Calculations on hexagonal AgVS2 in P-6m2 with r2SCAN yield a mean atomic volume of 17 Å³ per atom.

With LDA, we obtain for trigonal Cs2PdF6 in P-3m1 (at a pressure of 5 GPa) a mean atomic volume of 15 Å³ per atom. As measured, Cs2PdF6 (Fm-3m) at ambient pressure has a volume of 20.25 Å³/atom (diffraction).

With r2SCAN+U, we obtain for trigonal BiNiTeO6 in P-31c a mean atomic volume of 13 Å³ per atom.

Calculations on tetragonal Hf3SiO8 in I-42m with HSE06 yield a mean atomic volume of 11 Å³ per atom.

Calculations on monoclinic La3O3(O2)2 in C2/m with r2SCAN yield a mean atomic volume of 16 Å³ per atom.

Calculations on orthorhombic Ca2MnO3 in Immm with r2SCAN+U yield a mean atomic volume of 13 Å³ per atom.

Calculations on rhombohedral LiN3 in R-3m with PET-OMAD-S (machine-learned potential) yield a mean atomic volume of 11 Å³ per atom.

Calculations on TiNbP in Pnma with r2SCAN yield a mean atomic volume of 15 Å³ per atom.

Calculations on monoclinic K5SiN3 in C2/m (without spin polarization) with r2SCAN yield a mean atomic volume of 26 Å³ per atom.

With r2SCAN, we obtain for monoclinic BaNb2O6 in C2/m a mean atomic volume of 16 Å³ per atom. Experiment gives BaNb2O6 (P21/c) a volume of 13.86 Å³/atom (diffraction).

Calculations on Cu4ZnAl in C2/m (+0.75% biaxial strain in the (100) plane) with PBEsol yield a mean atomic volume of 12 Å³ per atom.

Calculations on orthorhombic SrNb2Se4 in Cmm2 with r2SCAN+rVV10 yield a mean atomic volume of 24 Å³ per atom.

With r2SCAN+rVV10, we obtain for cubic ThNiSn in F-43m a mean atomic volume of 23 Å³ per atom. When ThNiSn (F-43m) is measured, the volume is 23.35 Å³/atom (diffraction).

With r2SCAN, we obtain for monoclinic Er2S3 in P21/m a mean atomic volume of 22 Å³ per atom.

Calculations on orthorhombic SnNb2O6 in Pbcn with r2SCAN yield a mean atomic volume of 13 Å³ per atom. When SnNb2O6 (C2/c) is measured, the volume is 12.87 Å³/atom (diffraction).

With r2SCAN, we obtain for tetragonal Cu15Sb4BTe20 in P-4 a mean atomic volume of 27 Å³ per atom.